DFT results

Task: estimate the r2SCAN result for Bi3CuO6 (P2/m).
Answer: electronic permittivity 7.98, refractive index 2.83, birefringence 0.374, reflectance below the gap 0.228, electronic polarisability 24.4 Å³ per formula unit and highest polar longitudinal frequency 616 cm-1

Task: estimate the r²SCAN+SOC result for holes in TbAs (Fm-3m) (remark: The undoped crystal's own electrons and holes change the coefficient by 10 μV/K or more up to 10²⁰ per cm³ at 300 K, up to 10²¹ at 600 K and up to 10²¹ at 900 K, and the second set's often at heavier doping and lower temperature too. Those values, of which some even have their sign reversed, hang on the overlap, and on giving electrons and holes the same relaxation time. r2SCAN can close a real gap. In the DFT code and without spin-orbit coupling, HSE06 gives these bands no gap).
Answer: Seebeck coefficient at 600 K (doping 1e+18 per cm³) -14 μV/K, Seebeck coefficient at 600 K (doping 1e+19 per cm³) -13 μV/K, Seebeck coefficient at 600 K (doping 1e+20 per cm³) -11 μV/K and Seebeck coefficient at 600 K (doping 1e+21 per cm³) 22 μV/K

Task: estimate the r2SCAN result for CeAc2PaN4 (P2/m).
Answer: sizes of spin moments (with spin-orbit coupling, Ce) 0.52 μB

Q: What does r2SCAN give for Sc₄SeS₅ (C2/m, #12) (at a temperature of 300 K)?
A: The median free path (heat carriers) is 27 nm, the median speed (heat carriers) is 2.6 km/s and the median lifetime (heat carriers) is 9.5 ps.

Q: What does r2SCAN give for KSr₂NpO₅ (Immm, #71)?
A: The sizes of spin moments (with spin-orbit coupling, Np) is 1.66 μB.

Q: What does r2SCAN give for CePd2Ga2 (P4/nmm)?
A: The volume is 19 Å³ per atom.

Task: estimate the r2SCAN result for NiAlCr₄S₈ (F-43m, #216).
Answer: isochoric specific heat at 298 K 0.550 J/(g K)

Task: estimate the r2SCAN result for A15 Mo3Si (Pm-3n) (+3% biaxial strain in the (001) plane, other dimensions held) (remark: doubtful).
Answer: density of states within about 0.2 eV of the Fermi level 0.501 states/eV per atom

Task: estimate the r2SCAN result for Ce₂Mg₁₇Ru₄ (I-42m, #121).
Answer: resistivity times mean free path along worst axis 36.6 ×10⁻¹⁶ Ω m²

Q: What does r²SCAN+U give for In₂V₂O₇ (0 1 0) (C2/m, #12)?
A: The adsorption energy of H on an anion is -0.76 eV.

Q: What does GW (G0W0@r²SCAN) give for BiGa2Al(BO3)4 (C2)?
A: The calculated band gap is 6.4 eV.

Task: estimate the r2SCAN result for Y2CuAuAl6 (P4mm) (remark: metallic, and in good metals electrons carry most of the heat).
Answer: electronic thermal conductivity by Wiedemann Franz at 300 K 47 W/(m K), bulk over shear modulus 2.03, longitudinal sound speed 5.47 km/s, transverse sound speed 2.99 km/s, mean sound speed 3.33 km/s, Debye temperature 373 K and minimum lattice thermal conductivity 0.90 W/(m K)

Q: What does r²SCAN with HSE06 band edges give for Sc vacancy in La2ScAlO6 (P21/c) (in the growth that favours it most) (remark: further charges may be stable)?
A: The formation energy with Fermi level in mid gap is -0.43 eV.

Q: What does r2SCAN give for MgZn₂N₂ (P-3m1, #164) (+2% biaxial strain in (0001), no Poisson relaxation)?
A: The mean distance to the nearest neighbour is 2.115 Å, the shortest distance from Zn to its first shell of neighbours is 2.050 Å and the longest distance from Zn to its first shell of neighbours is 2.050 Å.

Q: What does HSE06 give for wolframite-type MgMoO4 (P2/c)?
A: The static dielectric constant is 15.
Measurements on MgMoO4 (C2/m) find a static permittivity of 7 (polycrystal, microwave measurement).

Task: estimate the r²SCAN shifted to the HSE06 gap result for CePm₂PN₅ (I4/mcm, #140) (remark: 4f levels left out).
Answer: calculated onset above band gap 0.13 eV, onset of direct absorption at 10 per μm 1.38 eV, direct absorption at 589 nm 40 per μm and efficiency of an ideal solar cell 0.5 μm thick by direct absorption 28.1 %

Q: What does SevenNet-l3i5 (machine-learned potential) give for Co₂Cu₃In₅ (P3m1, #156) (at a pressure of 16 GPa)?
A: The volume is 16 Å³ per atom.

Q: What does r2SCAN give for Y₃Pt₄Si₂ (C2/m, #12)?
A: The states at the Fermi level is 0.43 per eV per atom.

Q: What does r²SCAN+rVV10 give for CdBeTe₂ (Pna2₁, #33) (at a temperature of 300 K)?
A: The frequency below which heat is carried (50%) is 27 cm-1 and the frequency below which heat is carried (90%) is 84 cm-1.

Q: What does r²SCAN+rVV10 give for RbLiBrCl (Cmcm)?
A: The mean Bader charge (Rb) is 0.85 e, the mean Bader charge (Li) is 0.90 e, the mean Bader charge (Br) is -0.87 e and the mean Bader charge (Cl) is -0.88 e.

Q: What does HSE06 give for Sm₂O₂Te (I4/mmm, #139) (remark: 4f levels left out)?
A: The calculated least direct gap is 2.97 eV, the calculated band gap with spin-orbit coupling is 2.01 eV and the calculated least direct gap with spin-orbit coupling is 2.68 eV.

Q: What does r2SCAN give for BaCaAg₂P₂ (P-3m1, #164)?
A: The nearest neighbours (Ag–P) is 2.55 Å, the nearest neighbours (Ca–Ag) is 3.12 Å and the nearest neighbours (Ba–P) is 3.40 Å.

Task: estimate the HSE06 result for Sr₄GeN₄ (P2₁/c, #14).
Answer: calculated band gap 1.8 eV

Task: estimate the r2SCAN result for Rh₂Pt (1 1 0) (I4/mmm, #139) (9.5 Å thick layer).
Answer: calculated band gap 0.0 eV

Q: What does r2SCAN give for Sr₄Hf₃O₁₀ (Cmce, #64)?
A: The electron mass (along a) is 0.58 m_e, the electron mass (along c) is 0.88 m_e and the electron mass (along b) is 1.7 m_e.

Q: What does r2SCAN give for the Si 2p XPS peak of NiPt₃Si₄ (P2₁/m, #11) (reference: silicon, in space group 227)?
A: The binding energy from the Fermi level is 100.00 eV, the binding energy shift is 1.21 eV, the initial state part of the shift is 1.61 eV and the screening part of the shift is -0.40 eV.

Q: What does r²SCAN+rVV10 give for monolayer SnSe on Mo(111) (remark: the sheet didn't stay whole)?
A: The unrelaxed work of separation is 3.95 J/m², the spacing is 1.63 Å, the work function of the contact is 4.10 eV and the change of vacuum level on adding the sheet is 0.500 eV.

Q: What does AMSET without the carriers' screening of phonons (r²SCAN's bands fitted to HSE06's, with spin-orbit coupling) give for RhTe₆Cl₃ (R-3c, #167)?
A: The mobility of holes at 600 K by AMSET is 14 cm²/(V s), the peak power factor with holes at 600 K by AMSET is 5.7 μW/(cm K²), the Seebeck coefficient with 10¹⁹ holes per cm³ at 600 K by AMSET is 311 μV/K, the peak figure of merit with holes at 600 K for an assumed lattice is 0.23, the mobility of holes at 600 K by AMSET along the second-best axis is 15 cm²/(V s) and the rate at which polar phonons scatter holes in the pure crystal at 600 K is 203.6 per ps.

Task: estimate the r²SCAN+U result for Sr₃LaMn₂W₂O₁₂ (P2₁, #4).
Answer: energy above hull 18 meV/atom and density 6.80 g/cm³

Q: What does HSE06+SOC give for electron carriers in CaAg₂SiTe₄ (I-42m, #121)?
A: The highest power factor over relaxation time (with a coefficient of at least 100 microvolt per K, 300 K) is 5.1 ×10¹⁰ W/(m K² s).

Task: estimate the HSEsol result for CaLa₂Se₄ (I-42d, #122).
Answer: formation energy -2.3 eV per atom

Task: estimate the HISS result for MgAg₅ (F-43m, #216).
Answer: lowest optical phonon at the zone centre (negative if imaginary) -32.41 cm⁻¹